formula	symmetry	system	functional	remark	result	expt.
Ba2SmInS5 (barium samarium indium sulfide)	Cmc2_1, orthorhombic	-	r²SCAN+rVV10	-	heat of formation -2.04 eV atom⁻¹	-
Hf2AlSi2 (hafnium aluminum silicide)	Immm, orthorhombic	(121) facet, terminated by Hf over Si	DFT-r2SCAN	-	direction-averaged surface stress (tensile positive) 1.4 N/m	-
Rb2CeNi3S6 (rubidium cerium nickel sulfide)	Fmmm, orthorhombic	-	DFT-r2SCAN	-	energy above the convex hull 4 meV/atom; crystal binding energy relative to isolated atoms 4.28 eV atom⁻¹; mass per unit volume 3.95 g cm⁻³	-
NaLi4Zn3F12 (sodium lithium zinc fluoride)	Im-3, cubic	-	DFT-r2SCAN	-	on-site magnetic moment m_Zn 0.11 μ_B; on-site magnetic moment m_F 0.06 μ_B	-
Y3BBi	Cmmm, orthorhombic	-	r²SCAN+rVV10	-	magnetic moment per atom 0.13 μ_B/atom	-
K2ZrI6 (potassium zirconium iodide)	R-3, rhombohedral	-	r²SCAN+rVV10	-	V/N 41.0 A^3/atom	-
Hf2CN4	P-3m1, trigonal	Cu(i) defect, in the growth limit that most favours this defect	r²SCAN with HSE06 band edges	-	defect formation energy of the 0 charge state for EF at the valence band edge 3.73 eV; defect formation energy of the -1 charge state for EF at the valence band edge 5.91 eV	-
Ba2Ag2BiSb (barium silver bismuth antimonide)	P-6m2, hexagonal	1/1 superlattice	PET-MAD-S 1.6 (machine-learned potential)	-	bulk modulus K 38 GPa	-
antiferrodistortive STO	-	[100] axis strained uniaxially by +1%	optB88-vdW	-	calculated Eg (direct) 1.880 eV	unstrained SrTiO3 (I4/mcm): band gap = 3.2 eV (single crystal, 4.2 K, spectroscopic ellipsometry)
Zr12In3Al	P4/mmm	-	DFT-r2SCAN	-	400–700 nm absorption cross section per volume of a sphere in water in the small-particle limit 15 μm²/μm³; 700–1350 nm absorption cross section per volume of a sphere in water in the small-particle limit 4.5 μm²/μm³	-
Pt2CuIn intermetallic	P4/mmm, tetragonal	-	DFT-r2SCAN	-	mean onsite force constant of the platinum atoms 142 N/m; mean onsite force constant of the copper atoms 78 N/m; mean onsite force constant of the indium atoms 159 N/m	-
2H-tungsten diselenide	-	In(W) defect, in the growth limit that most favours this defect	r²SCAN+rVV10 with HSE06 band edges	further charges may be stable	defect formation energy of the +1 charge state for EF at the valence band edge 3.83 eV; defect formation energy of the 0 charge state for EF at the valence band edge 3.69 eV; defect formation energy of the -1 charge state for EF at the valence band edge 4.30 eV	-
SrB2S4 (01-15) surface	R-3, rhombohedral	terminated by half a layer of S over 2 S and B	DFT-r2SCAN	-	surface energy 0.23 J/m2	-
BiInIrO6 (bismuth indium iridium oxide)	P-31c, trigonal	-	DFT-r2SCAN	-	mean onsite force constant of the bismuth atoms 106 N/m; mean onsite force constant of the indium atoms 256 N/m; mean onsite force constant of the iridium atoms 681 N/m; mean onsite force constant of the oxygen atoms 180 N/m	-
MgIn2S4 (magnesium indium sulfide)	R-3m, rhombohedral	-	r²SCAN+rVV10 shifted to the HSE06 gap	-	RI (long-wavelength limit) 2.33; ion-clamped dielectric constant 5.41; index of refraction at 589 nm 2.49; optical birefringence (λ → ∞) 0.166; birefringence at 589 nm 0.182; direct absorption edge (α = 1 μm⁻¹) 2.42 eV	-
Ag4Al3 intermetallic	Cm, monoclinic	-	DFT-r2SCAN	-	unscreened plasma frequency 6.30 eV; Fermi velocity vF (rms) 8.91 ×10⁵ m/s; ρ0 × λ 12.1 ×10⁻¹⁶ Ω m²; min. plasma freq. 5.49 eV; largest principal plasma frequency 6.67 eV; ρλ along the most favorable axis 10.7 ×10⁻¹⁶ Ω m²	-
Zr2I3Cl3	Amm2, orthorhombic	-	r²SCAN with spin–orbit coupling	-	spin-splitting energy ΔE (VB) 1 meV; valence-band spin-splitting constant 0.10 eV Å; spin splitting of the conduction band 8 meV; conduction-band spin-splitting coefficient α 0.08 eV Å	-
Gd2Te4O11	C2/c, monoclinic	-	r²SCAN and HSE06	-	highest longitudinal-optic (LO) polar mode frequency 817 cm-1	-
KBa3NpS6 (potassium barium neptunium sulfide)	R-3c, rhombohedral	237Np Mössbauer effect	r²SCAN+rVV10	-	δIS (Np, rel. to NpAl2) -22 mm/s	-
Ta3Rh5 intermetallic	Cmmm, orthorhombic	-	DFT-PBEsol	-	V/N 14.9 A^3/atom	-
C10H18O2	C2	-	DFT-HSE06	-	calculated Eg 5.95 eV	-
CsTaP2O8	P-3, trigonal	-	DFT-HSE06	-	calculated Eg 5.39 eV	-
Cd2ZnSTe2	Cm	-	DFT-PBEsol	without LO-TO splitting	highest optical phonon frequency at Γ 293 cm-1	-
Zn2BeO3	Cmc21	-	DFT-HSE06	-	calculated Eg 3.95 eV	-
PuAm2O6	P-3m1	-	r²SCAN+U	-	calculated Eg 0.00 eV	-
Zr2TiZn2	Cmmm	-	DFT-r2SCAN	-	heat of formation -0.18 eV atom⁻¹	-
orthorhombic silver indium sulfide	-	-	r²SCAN with spin–orbit coupling	The undoped crystal's own electrons and holes change the coefficient by 10 μV/K or more up to 10¹⁸ per cm³ at 900 K, and the second set's often at heavier doping and lower temperature too. Those values hang on the gap, and on giving electrons and holes the same relaxation time. r2SCAN usually makes a gap too narrow. HSE06 gives these bands a gap of 1.61 eV	σaa/τ at zero doping and T = 600 K 0.00049 ×10¹⁸ per Ω m s; σaa/τ at zero doping and T = 900 K 0.020 ×10¹⁸ per Ω m s; intrinsic b-axis conductivity normalised by the relaxation time τ at 600 K 0.00044 ×10¹⁸ per Ω m s; intrinsic b-axis conductivity normalised by the relaxation time τ at 900 K 0.019 ×10¹⁸ per Ω m s; undoped conductivity σ along lattice vector c divided by scattering time τ at 600 K 0.00051 ×10¹⁸ per Ω m s; undoped conductivity σ along lattice vector c divided by scattering time τ at 900 K 0.022 ×10¹⁸ per Ω m s	-
Mg2Rh5ZnB2 (magnesium rhodium zinc boride)	P4/mbm, tetragonal	-	DFT-r2SCAN	-	ε′(633 nm) -0.98; dielectric loss factor ε″ at 633 nm wavelength 14	-
Sn2As2Te5	P-3m1	+2% biaxial strain in the (0001) plane	rVV10	-	V/N 31.9 A^3/atom	-
Ba3CaSi2 (barium calcium silicide)	Ibam, orthorhombic	Fe(Ca) defect	r²SCAN with HSE06 band edges	further charges may be stable	(+/2+) thermodynamic transition level above the valence band edge 0.20 eV; (+/2+) thermodynamic transition level below the conduction band edge 0.15 eV	-
CaCuCl3 (calcium copper chloride)	C2/c, monoclinic	-	DFT-HSE06	-	calculated Eg 4.03 eV	-
amorphous Ge0.9Dy0.1O1.95/4H-SiC insulator-semiconductor interface	-	-	r²SCAN with hybrid band edges	a learned potential made the glass; this method failed a lab check: barrier for electrons; 4f levels left out	ΔEc (Ge0.9Dy0.1O1.95 relative to 4H-SiC) 0.135 eV	-